Simulation summary

Q: What does r2SCAN meta-GGA give for Sn2CuPt2MnTi2 in P-4m2 (remark: doubtful)?
A: The volume per atom is 16.2 A^3/atom.

Task: estimate the r2SCAN meta-GGA result for Ce8C3O4N in R-3m.
Answer: volume per atom 16.8 A^3/atom

Q: What does GGA-PBEsol give for CdMgBeSSe2 in Pmm2 (SL with (m, n) = (1, 1))?
A: The volume per atom is 22.2 A^3/atom.

Q: What does r2SCAN meta-GGA give for V2TiP in Cmcm?
A: The volume per atom is 13.7 A^3/atom.

Task: estimate the GGA-PBEsol result for Al2V6NbTa3 in R3m.
Answer: volume per atom 14.8 A^3/atom

Task: estimate the r2SCAN meta-GGA result for HfIrCuIn in F-43m.
Answer: volume per atom 16.7 A^3/atom

Q: What does r2SCAN meta-GGA give for D88 Zr5Si3?
A: The volume per atom is 19.3 A^3/atom.
Measurements on it find a volume of 18.71 Å³/atom (diffraction).

Q: What does GAM give for PtCo4 in Immm?
A: The volume per atom is 12.2 A^3/atom.

Q: What does GGA-PBEsol give for Zn4Au4Y2CaSr in C2/m ((001) in-plane biaxial strain of +2.4%)?
A: The volume per atom is 22.1 A^3/atom.

Task: estimate the r2SCAN meta-GGA result for Ga4Al2O9 in P-3c1.
Answer: volume per atom 9.3 A^3/atom

Task: estimate the r²SCAN+rVV10 result for Nb2TiSe6 in C2/m.
Answer: volume per atom 22.0 A^3/atom

Q: What does r2SCAN meta-GGA give for calcium difluoride in Pnma?
A: The volume per atom is 12.3 A^3/atom.
When CaF2 (Fm-3m) is measured, the volume is 13.59 Å³/atom (diffraction).

Q: What does r2SCAN meta-GGA give for Ti4YLa3O14 in R-3m?
A: The volume per atom is 12.6 A^3/atom.

Task: estimate the DFT-LDA result for CdGeBr4 in C2/m.
Answer: volume per atom 27.3 A^3/atom

Q: What does r2SCAN meta-GGA give for Mo2SiC in Imm2?
A: The volume per atom is 12.0 A^3/atom.

Q: What does SevenNet-0 (machine-learned potential) give for iron monoaluminide in Pm-3m?
A: The volume per atom is 11.8 A^3/atom.
In experiments on it, the volume is 12.32 Å³/atom (diffraction).